Computed values

SrPdAl3 (Pnma) by DFT-r2SCAN → CIELAB lightness L* 78, a* coordinate in CIELAB color space 0.00, CIE 1976 b* coordinate 0.00, CIELAB chroma C* 0.00
Be1 Hg2 Te3 (Cmc21), H in an interstitial position (H_i) by DD-RSH-CAM → transition level ε(-/+) measured from the VBM 0.83 eV, transition level ε(-/+) measured down from the CBM 0.61 eV
Ca1 Ga2 O7 Sb2 (R32) by DFT-r2SCAN → frequency of the highest phonon mode 895 cm-1, highest long-wavelength LO phonon frequency ω_LO 895 cm-1, DOS-weighted average phonon frequency ω_av 336 cm-1, Debye temperature Θ_D based on the mean phonon frequency ⟨ω⟩ 644 K, max. phononic bandgap width 207 cm-1, vibrational energy at 0 K 62.4 meV per atom
La3AlCrSe7 (P1) by r²SCAN+rVV10 → mean onsite force constant of the lanthanum atoms 103 N/m, mean onsite force constant of the aluminum atoms 181 N/m, mean onsite force constant of the chromium atoms 90 N/m, mean onsite force constant of the selenium atoms 101 N/m
kaliochalcite (KH3Cu2S2O10) by LDA+U → theoretical energy gap 1.3 eV
F2 Pt1 S6 (C2/m), constrained to the NiS6F2 lattice by HLE16 → theoretical smallest valence-to-conduction band gap at the same k-point 1.767 eV
Cu1 Na2 S3 Sb1 (P21/c) by DFT-r2SCAN → root mean square displacement (RMSD) of Na along the crystallographic a axis at 298 K 0.154 Å, r.m.s. amplitude of vibration of sodium parallel to the b axis at 298 K 0.196 Å, rms vibrational amplitude of sodium in the c direction at 298 K 0.159 Å, root mean square displacement (RMSD) of Cu along the crystallographic a axis at 298 K 0.164 Å, r.m.s. amplitude of vibration of copper parallel to the b axis at 298 K 0.140 Å, rms vibrational amplitude of copper in the c direction at 298 K 0.127 Å
Ca2RhNbO6 (P21/c) by DFT-r2SCAN → EFG V_zz (Ca) -2.10 ×10²¹ V/m², quadrupole asymmetry parameter for calcium 0.19, Ca quadrupolar coupling magnitude 2.07 MHz, highest zero-field quadrupole resonance frequency of the Ca nuclei 0.442 MHz, EFG V_zz (Rh) 1.53 ×10²¹ V/m², quadrupole asymmetry parameter for rhodium 0.70
As4 Hf1 Sc1 Sr2 (P2/m) by r²SCAN+rVV10 → mean net atomic charge of Sr from Bader analysis 1.39 e, mean net atomic charge of Sc from Bader analysis 1.68 e, mean net atomic charge of Hf from Bader analysis 1.87 e, mean net atomic charge of As from Bader analysis -1.58 e
ScCuGa2 (Cmcm) by DFT-r2SCAN → reflectance at 450 nm 49 %, reflectance at 550 nm 53 %, reflectance at 633 nm 54 %, reflectance at 650 nm 54 %
Au5 Sc1 Zn6 (Immm) by DFT-r2SCAN → partial DOS of Sc 3d states at E_F per eV and Sc atom 0.87, partial DOS of Au 5d states at E_F per eV and Au atom 0.064, partial DOS of Zn 3d states at E_F per eV and Zn atom 0.006
Ba4YIr3O12 (C2/m) by DFT-r2SCAN (remark: has imaginary modes; without LO-TO splitting) → highest phonon wavenumber at q = 0 (without LO–TO splitting) 798 cm-1
Co1 Fe1 Zr1 (Imma) by r²SCAN+SOC → spin-only saturation magnetization μ₀M_s 0.75 T
LiCrS2 (P-3m1) by DFT-r2SCAN → atomic volume 16 Å3/atom; vs experimental value: volume 15.57 Å³/atom (diffraction)
In1 S3 Sb1 (Pnma), N incorporated on the S sublattice (N_S), Wyck. 4c, x/a = 0.31, y/b = 0.25, z/c = 0.21 by r²SCAN+rVV10 with HSE06 band edges → zero-phonon line (ZPL) for electron capture at q = 0 1.72 eV, Franck–Condon shift for electron capture at charge 0 0.50 eV, ⟨ħω⟩ (e⁻ capture, initial q = 0) 26 meV, lower bound on the Huang–Rhys factor S for electron capture in charge state 0 18.8, classical activation energy for non-radiative electron capture by a centre of charge 0 0.75 eV, PL band maximum ħω_max for radiative capture of a CBM electron in charge state 0 1.22 eV
Al3 As2 Ga3 P4 (Cm), neutral Al vacancy (V_Al) (next to 4 P), 36-atom simulation cell by DD-RSH-CAM (remark: doubtful: the moment doesn't fit the electron count, so bands are partly filled on this k-mesh) → theoretical largest gap near E_F 1.448 eV, theoretical E_gap (HOMO-LUMO) 0.000 eV, cell spin magnetic moment 1.5 Bohr magnetons, largest local magnetic moment (spin contribution) 0.306 Bohr magnetons
Ca1 H6 O16 S4 (P-1) by DFT-HSE06 → theoretical energy gap 8.1 eV
ordered NiSe0.5S0.5 (R3m) by r²SCAN+rVV10 → atomic volume 15 Å3/atom
ordered Cs0.2Na0.8H (C2/m) by DFT-r2SCAN → conduction-band effective mass 0.79 m_e
Cd1 Hg3 P8 Si2 Sn2 (C2) by DFT-HSE06 (remark: doubtful: it includes the strain energy of another functional's geometry) → excess enthalpy over a mechanical mixture of Ama2 Hg2SnSiP4 and Ama2 Cd2SnSiP4 1.020 meV per atom
Cu1 Ir1 Zr2 (P21/m) by DFT-r2SCAN → shear modulus of elasticity 46.9 GPa, E 127 GPa, Poisson ratio (ν) 0.36, crystallographic density D_x 10.1 g/cc, incompressibility K 148 GPa, universal anisotropy index (5G_V/G_R + K_V/K_R − 6) 1.9
weberite-type La3TaO7, (001) slab, top layer 2 O, then LaTa and, on the other side, top layer La2O3, then 2 O by DFT-r2SCAN → mean surface excess energy per unit area 1.19 J/m^2, occupied surface-state energy referenced to the valence band top 0.48 eV, average tensile surface stress (τ_11 + τ_22)/2 -0.1 N/m
Cu2 Mn1 O5 (C2/m) by r²SCAN+U → largest on-site spin moment (sphere-integrated) 0.84 Bohr magnetons
α-potassium gadolinium tungstate by DFT-r2SCAN → occupation n_3p per K atom 6.0, centroid of the occupied K 3p PDOS (E_VBM = 0) -11.01 eV, occupation n_5d per Gd atom 1.1, centroid of the occupied Gd 5d PDOS (E_VBM = 0) -2.59 eV, occupation n_4f per Gd atom 7.1, centroid of the occupied Gd 4f PDOS (E_VBM = 0) -1.85 eV
As1 Ge5 Te4 (I4/mmm) by r²SCAN+rVV10 → elastic tensor component C11 102 GPa, elastic tensor component C12 64.3 GPa, elastic tensor component C13 10.0 GPa, elastic tensor component C33 82.3 GPa, elastic tensor component C44 9.9 GPa, elastic tensor component C66 56.5 GPa
Fe1 O1 Se1 (P21/c), (100) biaxial strain, ε = +2.4% by HSE06+BSE → lowest optically allowed excitonic transition energy 2.859 eV, refractive index at 589 nm including excitonic effects 3.324
cubic InSb(110)/orthorhombic BiInO3(100) by r²SCAN+rVV10 → work of separation (WoS) 0.72 J/m^2, minimum atom–atom distance between film and substrate 2.00 Å, interface dipole -0.09 eV
Zn3NbAu4 (P4/mmm) by PET-MAD-S 1.6 (machine-learned potential) → formation energy from the elements -0.2 eV per atom
Ca1 Cs2 Mg1 Sb2 (P-4m2) by r²SCAN+rVV10 → ⟨V_Bader⟩(Cs) 42.5 Å3, ⟨V_Bader⟩(Ca) 15.6 Å3, ⟨V_Bader⟩(Mg) 9.6 Å3, ⟨V_Bader⟩(Sb) 61.5 Å3
CsCl-type H4NF, shear strain of +1.5% between the [110] and [001] directions by DFT-HSE06 → lowest zone-center optical phonon frequency (negative if imaginary) 205.9 cm-1
ordered Mg0.2Hg0.8S (I-4m2), electron carriers by HSE06+SOC → thermopower at 600 K for a doping level of 1e+18 cm⁻³ -313 μV K⁻¹, thermopower at 600 K for a doping level of 1e+19 cm⁻³ -139 μV K⁻¹, thermopower at 600 K for a doping level of 1e+20 cm⁻³ -43 μV K⁻¹
Na4 O7 P2 (P212121) by DFT-r2SCAN → occupation n_3p per P atom 1.1, centroid of the occupied P 3p PDOS (E_VBM = 0) -4.63 eV, occupation n_2p per O atom 5.1, centroid of the occupied O 2p PDOS (E_VBM = 0) -2.33 eV